First-principles data

We ran DFT-r2SCAN on rhombohedral Hf5 N4 (No. 166) and found that its mean atomic volume is 13 Å3/atom. We ran r²SCAN+rVV10 on monoclinic C$_8$H$_{12}$CdN$_{10}$O$_2$ (No. 9) and found that its mean atomic volume is 10 Å3/atom. We ran r²SCAN+U on tetragonal Cu1 O10 Si4 Zn1 (No. 130) and found that its mean atomic volume is 12 Å3/atom. When monoclinic Al1 Nb1 O3 (No. 12) is calculated with DFT-r2SCAN, the mean atomic volume is 11 Å3/atom. When K4WO5 (I4) is calculated with DFT-HSE06, the mean atomic volume is 18 Å3/atom. When rhombohedral Al1 In1 Se3 (No. 160) is calculated with vdW-DF, the mean atomic volume is 28 Å3/atom. When hexagonal As1 Li1 Pd1 (No. 194) is calculated with DFT-r2SCAN, the mean atomic volume is 15 Å3/atom. When rhombohedral La1 O6 Sr2 Ta1 (No. 148) is calculated with r²SCAN+rVV10, the mean atomic volume is 15 Å3/atom. We ran vdW-DF2 on β-gallium monoselenide (at 0.5 GPa) and found that its mean atomic volume is 28 Å3/atom. In experiments on GaSe (P63/mmc) at ambient pressure, the volume is 24.13 Å³/atom (diffraction). When monoclinic Ag3 Ba3 Pd1 (No. 12) is calculated with DFT-r2SCAN, the mean atomic volume is 33 Å3/atom. When Ca2Pd3Si (R-3m) (-1% biaxial strain in the (11-20) plane) is calculated with optPBE-vdW, the mean atomic volume is 18 Å3/atom. When rock-salt TiN (Fm-3m) is calculated with DFT-PBEsol, the mean atomic volume is 9 Å3/atom. When TiN (Fm-3m) is measured, the volume is 9.49 Å³/atom (diffraction). When monoclinic Ba1 O4 Rb1 Ta1 (No. 11) is calculated with r²SCAN+rVV10, the mean atomic volume is 25 Å3/atom. When Tl2SrCrCl6 (P-1) is calculated with r²SCAN+U+rVV10, the mean atomic volume is 28 Å3/atom. We ran r²SCAN+U on monoclinic Ba2 Na1 Ni3 O6 (No. 12) and found that its mean atomic volume is 14 Å3/atom. In experiments on Ba2 Na1 Ni3 O6 (Fmmm), the volume is 13.98 Å³/atom (diffraction). We ran DFT-r2SCAN on Rb3PuO4(OH)2·H2O (P21/c) and found that its mean atomic volume is 14 Å3/atom.